| crystal | symmetry | functional | remark | heat of formation [eV atom⁻¹] | measured |
|---|---|---|---|---|---|
| TmI3 (thulium triiodide) | Cmcm | r2SCAN+rVV10 | - | -1.53 | TmI3 (hexagonal, R-3): formation enthalpy -582 kJ/mol (298 K) |
| NbV5C3 | C2/m | r²SCAN | - | -0.47 | - |
| LuGaB2O6 | R-3 | GGA-PBEsol | - | -2.69 | - |
| In3B2As5 | I-4m2 | r²SCAN | - | 0.02 | - |
| TaMoPd4 | Pmmm | r²SCAN | - | -0.27 | - |
| LaSc2S3 | P-3m1 | r²SCAN | - | -2.19 | - |
| Sb2AsS2 | C2/m | r2SCAN+SOC | doubtful: it includes the strain energy of another functional's geometry | -0.21 | - |
| Sc5SeO4 | R-3m | r²SCAN | - | -2.76 | - |
| Y7OsBr12 | R-3 | r2SCAN+rVV10 | - | -1.80 | - |
| Ag5Zn4 | I4/mmm | r²SCAN | - | -0.02 | - |
| CsAu9Ga16 | P4/mmm | r2SCAN+rVV10 | - | -0.20 | - |
| delafossite copper(I) ferrite | R-3m | HSE | - | -1.28 | formation enthalpy -512.9 kJ/mol, or -1.329 eV/atom (298 K, Kubaschewski's thermochemical tables) |
| PbMnVCl6 | P-31c | r2SCAN+U+rVV10 | - | -1.52 | - |
| Hf9AlSi4 | Fmmm | r²SCAN | - | -0.71 | - |
| Cd2MgSeTe2 | Cm | r²SCAN | - | -0.81 | - |
| Sr4Ta3VO12 | Im-3m | r²SCAN | - | -3.19 | - |
| Ag3NbP2Cl2 | Fmm2 | rev-vdW-DF2 | - | -0.19 | - |
| Cr3CoNiSiC | F-43m | r²SCAN | - | -0.20 | - |
| B2In3N4P | I-4m2 | GGA-PBEsol | - | 0.02 | - |
| Ba2MgBi2 | Cmc21 | GGA-PBEsol | - | -0.85 | - |
| FePd5Te | P4/mmm | r²SCAN | - | -0.22 | - |
| FrEuSb | P4/nmm | r2SCAN+rVV10 | - | -0.94 | - |
| CrMoO3 | R-3 | r2SCAN+U | - | -2.15 | - |
| Zr2RhSi | Amm2 | r²SCAN | - | -0.88 | - |
| Ni2GaAl2 | P-3m1 | r²SCAN | - | -0.56 | - |
| Eu3Sn2Se2Te3 | C2/m | MACE-MPA-0 (machine-learned potential) | - | -1.24 | - |
| TlNdSe2 | R-3m | r2SCAN+rVV10 | - | -1.58 | - |
| LaPt2CuGa2 | Cmmm | r²SCAN | - | -0.81 | - |
| Hf3Ru4Sn | Pmmm | r²SCAN | - | -0.74 | - |
| Tl2Al2Se3S | Pm | mBEEF | doubtful: it includes the strain energy of another functional's geometry | -0.84 | - |
| TaNbW2Co8 | P3m1 | vdW-DF-cx | doubtful: it includes the strain energy of another functional's geometry | -0.14 | - |
| W2Fe | I4/mcm | r²SCAN | - | 0.26 | - |